Task: estimate the GAM result for Lu3Co2Zn (P4/mmm).
Answer: electronic density of states near the Fermi level (within about 0.2 eV) 0.753 states/eV per atom, electron spin polarization in an energy window around E_F -13.04 % and largest single-site spin moment (m_max) 1.040 μB

Q: What does r2SCAN+U give for NiSO4 (Pmn21)?
A: The formation enthalpy is -1.47 eV/atom.
As measured, NiSO4 (Cmcm) has a formation enthalpy of -873 kJ/mol (powder, 298.15 K, calorimetry).

Q: What does PBEsol+DMFT give for the (001) facet of layered perovskite K2NiF4 (19.4 Å thick film) (remark: not the ground state)?
A: The maximum long-time d-shell magnetic moment in the paramagnetic phase is 1.931 μB and the largest instantaneous d-shell magnetic moment is 1.948 μB.

Q: What does r2SCAN+U give for Li2Ni3AsO8 (R-3)?
A: The net spin moment is 0.21 μB/atom.

Q: What does r2SCAN give for MnRh2Zn (P4/mmm)?
A: The volume is 13.5 Å^3/atom.

Q: What does r2SCAN, quasi-harmonic to first order give for Mg6ZnBe5Si6O24 (P1)?
A: The α_V/3 at room temperature (r2SCAN) is 2.1 ×10⁻⁶ K⁻¹, the mean α_L (r²SCAN, 300–1000 K) is 4.2 ×10⁻⁶ K⁻¹, the thermodynamic Gruneisen parameter γ_th at room temperature from the r2SCAN meta-GGA is 0.37 and the r2SCAN thermal pressure coefficient at room temperature is 0.89 MPa/K.

Q: What does r2SCAN give for Sn on Ge's site next to a vacancy of Ge in diamond-cubic Ge (Fd-3m)?
A: The complex binding energy for (Sn_Ge–Vac_Ge)^2- formed from Sn_Ge^0 + Vac_Ge^2- (energy cost of separating the pair) is 0.89 eV.

Task: estimate the PET-OMat-S (machine-learned potential) result for Sc7Fe2Te2 (Imm2).
Answer: K_0 69 GPa

Task: estimate the r2SCAN result for K2Sb (R-3m) (without spin polarization).
Answer: volume 40.5 Å^3/atom

Q: What does GW (G₀W₀@r2SCAN) give for WMoS2Te2 (Pm)?
A: The computed band-gap energy is 0.88 eV.

Q: What does r2SCAN give for Ba3Y2MoO9 (C2/c)?
A: The electron effective mass in a direction tilted 7 degrees from the a axis is 1.0 m0, the electron effective mass along the b axis is 1.8 m0 and the m_e* at 7° from the ab-plane normal is 3.4 m0.

Task: estimate the PBEsol result for PbGe3C2 (P3m1) (P = 5 GPa).
Answer: minimum optical phonon frequency ω_min at the Γ point (imaginary modes negative) 56.81 cm⁻¹

Task: estimate the LAK result for MgAlIn2 (I-4m2) (+1.5% (001) biaxial strain).
Answer: electronic density of states near the Fermi level (within about 0.2 eV) 0.383 states/eV per atom, mean magnitude of the group velocity on the Fermi surface 12.83 10⁵ m/s and average in-plane stress (tensile positive) 1.025 GPa

Task: estimate the LDA result for a neutral La vacancy defect (site 1 of 2) in NaLa2TaO6 (R3) (supercell of 30 atoms).
Answer: total magnetization of the cell 2.999 μB

Task: estimate the r2SCAN+DMFT at 600 K with a fixed double counting, paramagnetic result for Sc3MgCo8 (R3m).
Answer: band gap of the paramagnetic state from DMFT 0.0 eV

Q: What does r2SCAN give for the (011) facet of Y5Co5Ga (Cmcm) (Y termination above YCo2)?
A: The average surface stress (f_xx + f_yy)/2 (positive in tension) is 1.2 N/m.

Task: estimate the r2SCAN+rVV10 result for FeNb4S8 (C2/m).
Answer: mean atoms-in-molecules (AIM) basin volume for Fe 10.1 Å3, mean atoms-in-molecules (AIM) basin volume for Nb 12.9 Å3 and mean atoms-in-molecules (AIM) basin volume for S 21.4 Å3

Task: estimate the r2SCAN+U result for ZnNiFe4O8 (R3m).
Answer: magnitude of the Ni quadrupole coupling constant 4.30 MHz and highest Ni NQR frequency 2.15 MHz

Q: What does EAM (force field) give for alpha-Co (P63/mmc) (-2% [1-100] uniaxial strain)?
A: The minimum optical phonon frequency ω_min at the Γ point (imaginary modes negative) is 155.3 cm⁻¹.

Task: estimate the GFN1-xTB (tight binding) result for TiS (P-6m2) (remark: without LO-TO splitting).
Answer: highest Γ-point phonon frequency 288 cm⁻¹

Q: What does r2SCAN give for Mg2Pt4Ga3 (Cmce)?
A: The interband part of Im ε(ω) at a photon energy of 3 eV is 10 and the interband part of Im ε(ω) at a photon energy of 5 eV is 5.9.

Task: estimate the r2SCAN result for Mn3Fe4 (I4/mmm).
Answer: computed band-gap energy 0.00 eV

Task: estimate the r2SCAN result for AcSeBr (P4/nmm).
Answer: maximum zone-centre phonon frequency ω_max of the modelled cell 179.0 cm⁻¹

Task: estimate the r2SCAN result for BaMg4Ge3 (P4/mmm).
Answer: average self-force constant of Ba 65 N/m, average self-force constant of Mg 71 N/m and average self-force constant of Ge 97 N/m

Q: What does HSE06+SOC give for p-type conduction in CrW3O12 (P1)?
A: The thermoelectric power at room temperature and a carrier density of 1e+18 cm⁻³ is 695 uV/K, the thermoelectric power at room temperature and a carrier density of 1e+19 cm⁻³ is 498 uV/K, the thermoelectric power at room temperature and a carrier density of 1e+20 cm⁻³ is 306 uV/K and the thermoelectric power at room temperature and a carrier density of 1e+21 cm⁻³ is 152 uV/K.

Q: What does PBEsol give for PbSi4C5 (I-4)?
A: The elastic constant C13 is 123.4 GPa, the elastic constant C33 is 337.3 GPa, the elastic constant C44 is 196.1 GPa, the ν_VRH is 0.189, the isotropic aggregate V_P is 8.520 km/s and the transverse sound velocity v_t of the polycrystalline aggregate is 5.275 km/s.

Task: estimate the linear response in r2SCAN result for Na2Ba3Pd (Cmmm).
Answer: electron-phonon coupling parameter λ_el-ph 0.28

Task: estimate the r2SCAN result for Al3Si (Pmma).
Answer: volume 17.1 Å^3/atom

Q: What does r2SCAN give for the (10-10) surface of Pb3SiO8 (P3221) (remark: perhaps lowered by a distortion)?
A: The specific surface energy is 0.40 J/m2.

Task: estimate the r2SCAN result for Ca2Ir2Sb (C2/c).
Answer: interband part of Im ε(ω) at a photon energy of 3 eV 12 and interband part of Im ε(ω) at a photon energy of 5 eV 6.5

Q: What does r2SCAN give for CsBa2IO6 (R-3)?
A: The volume is 18.6 Å^3/atom.

Task: estimate the r2SCAN result for In3Ga4Sn2 (P-1).
Answer: Bader partial charge averaged over In sites 0.12 e, Bader partial charge averaged over Ga sites -0.09 e and Bader partial charge averaged over Sn sites 0.01 e